DFT results

- TiNbZn (P4/nmm): r2SCAN plasma frequency 4.39 eV, rms Fermi velocity 4.15 ×10⁵ m/s, resistivity times mean free path 11.0 ×10⁻¹⁶ Ω m², lowest plasma frequency 3.05 eV, highest plasma frequency 4.92 eV, resistivity times mean free path along best axis 8.87 ×10⁻¹⁶ Ω m²
- Fm-3m HoTe(100)/Pnma TiB(001) stack: r2SCAN+rVV10 work of separation 2.07 J/m², shortest distance across 2.49 Å, contact potential -0.47 eV
- C2/m CoGe(001)/Pa-3 CuS2(100) stack: r2SCAN+rVV10 shortest distance across 2.13 Å
- Y11Ga20SbO48 (C2, monoclinic): r2SCANh calculated band gap 3.8 eV
- Ta3W (Immm): r2SCAN thermal expansion at 300 K (a) 5.4 ppm/K, thermal expansion at 300 K (b) 5.2 ppm/K, thermal expansion at 300 K (c) 5.9 ppm/K
- TiMoRu3Ir3 (P4mm): PET-OMat-S (machine-learned potential) lowest optical phonon at the zone centre (negative if imaginary) 108.4 cm⁻¹
- wurtzite Si0.5Ge0.5 (P63mc, hexagonal), at 4 gigapascals: r2SCANh calculated smallest direct gap 1.416 eV
- GaSCl (P21/m, monoclinic), using the AlSCl cell parameters: LDA lowest optical phonon at the zone centre (negative if imaginary) 59.68 cm⁻¹
- WBO4 (I41/amd, tetragonal): r2SCAN+U volume 9 Å³ per atom
- SiP (R3m, rhombohedral): HSE06+D3(BJ) calculated band gap 0.8 eV; vs experimental value: SiP (Cmc21): band gap 1.71 eV
- NiCr2Te4 (Fd-3m, cubic): r2SCAN states at the Fermi level per eV per atom of its element (Ni 3d) 1.59, states at the Fermi level per eV per atom of its element (Cr 3d) 0.34, states at the Fermi level per eV per atom of its element (Te 5s) 0.019, states at the Fermi level per eV per atom of its element (Te 5p) 0.40
- Cu2Al3 (P-3m1): HISS calculated band gap 0.0 eV
- C13H22N2O2 (P-1): r2SCAN+rVV10 formation energy -0.3 eV per atom
- AgGa3Al (P63mc, hexagonal), (10-10) face, slab thickness = 10.2 Å: PBEsol surface energy 0.8 J/m²
- CrFe3Rh6 (P21/m): r2SCAN states at the Fermi level 0.75 per eV per atom
- Ag3GeF9 (C2/c, monoclinic): r2SCAN electron density of states mass 5.4 m_e, effective density of conduction states at 300 K 3.2e+20 per cm³, distance to the next conduction band of its spin 0.03 eV, hole mass 11 m_e, hole density of states mass 9.4 m_e, effective density of valence states at 300 K 7.3e+20 per cm³